DFT results

MS2 predicts that Ba2CPNIBr (Cm) (1 + 1 superlattice) has an average volume per atom of 33.3 A^3/atom.

LDA gives ordered InP₀.₂₅As₀.₂₅Sb₀.₅ (Pmm2) an average volume per atom of 29.9 A^3/atom.

PET-MAD-S 1.6 (machine-learned potential) gives ScPd₂Li (Fm3̄m) an average volume per atom of 15.8 A^3/atom.

r2SCAN predicts that LaYPd5Ge2 (P4/mmm) has an average volume per atom of 18.4 A^3/atom.

r2SCAN gives LaMn₅P₃ (Cmcm) an average volume per atom of 15.5 A^3/atom.

PBEsol predicts that MnVO₄ (Cmmm) has an average volume per atom of 9.4 A^3/atom.

HISS gives ordered Zr₀.₅Ti₀.₅SiTe (P4mm) (remark: doubtful: it relaxed to a cell whose proportions differ from the given one's by over 8%) an average volume per atom of 21.5 A^3/atom.

r2SCAN predicts that Ir₄Si₃As (Pm) has an average volume per atom of 14.7 A^3/atom.

MACE-MPA-0 (machine-learned potential) gives HfV4C4P (I4/mmm) an average volume per atom of 10.9 A^3/atom.

r²SCAN+rVV10 gives Ni6Pd2Sn3Sb (Pmm2) (+0.5% uniaxial strain along [001]) an average volume per atom of 15.9 A^3/atom.

r2SCAN predicts that RbK2LiGe2Si2 (Pmmn) has an average volume per atom of 30.3 A^3/atom.

OFR2 gives SrPbMo₂O₈ (I4̄) an average volume per atom of 14.6 A^3/atom.

r²SCAN+rVV10 predicts that Be₅GeAs₂Se₄ (P4̄m2) has an average volume per atom of 17.9 A^3/atom.

r2SCAN gives BaSc₂ZrO₆ (C2/m) an average volume per atom of 16.6 A^3/atom.

r²SCAN+rVV10 gives AlMo₃Si₂ON₈H₃ (Cm) an average volume per atom of 9.5 A^3/atom.

r²SCAN+rVV10 gives PbCe2Cl2 (P-3m1) an average volume per atom of 30.0 A^3/atom.

HSE06 gives MgPd₅ (Cmmm) (-1.2% biaxial strain in the (001) plane) an average volume per atom of 15.0 A^3/atom.

r²SCAN+rVV10 gives Li3DyHo2Te6 (C2/m) an average volume per atom of 28.1 A^3/atom.

SevenNet-l3i5 (machine-learned potential) gives PdNi₂Si₂ (I4/mmm) (at 2 GPa) an average volume per atom of 12.9 A^3/atom.

r²SCAN+SOC predicts that Sr2Si3Al (P-6m2) has an average volume per atom of 23.9 A^3/atom.

r2SCAN predicts that MgZr₄SnC₂ (P6̄m2) has an average volume per atom of 18.6 A^3/atom.

LDA gives IrCoNi₂Si₂ (P4mm) an average volume per atom of 11.4 A^3/atom.

rev-vdW-DF2 gives ordered Sn₀.₅Ge₀.₅S₀.₂₅Se₀.₇₅ (Pm) (4 + 4 superlattice) an average volume per atom of 24.9 A^3/atom.

r²SCAN+rVV10 gives Cu₂Hg₂O₅ (P2/c) an average volume per atom of 14.1 A^3/atom.

r2SCAN gives YGa3Al2 (P-3m1) an average volume per atom of 18.5 A^3/atom.

r2SCAN gives elpasolite K₂NaScF₆ an average volume per atom of 15.0 A^3/atom. As measured, it has a volume of 15.20 Å³/atom (diffraction).

r2SCAN gives ordered PtSn₀.₅Si₀.₅S (P2₁) an average volume per atom of 18.0 A^3/atom.

rVV10 predicts that m-gallium(II) telluride has an average volume per atom of 31.6 A^3/atom. As measured, it has a volume of 29.94 Å³/atom (diffraction).

r2SCAN gives Ba4IrGa3 (Pmm2) an average volume per atom of 33.4 A^3/atom.

Stillinger-Weber (force field) predicts that ordered ZnSe₀.₂Te₀.₈ (Cm) (+3% uniaxial strain along [001]) has an average volume per atom of 27.5 A^3/atom.

r2SCAN gives BaGeAs2O8 (C2/m) an average volume per atom of 14.0 A^3/atom.

PET-MAD-S 1.6 (machine-learned potential) predicts that molybdic oxide (MoO₃) (Pnna) has an average volume per atom of 13.7 A^3/atom. In experiments on MoO3 (Pnma), the volume is 12.69 Å³/atom (diffraction).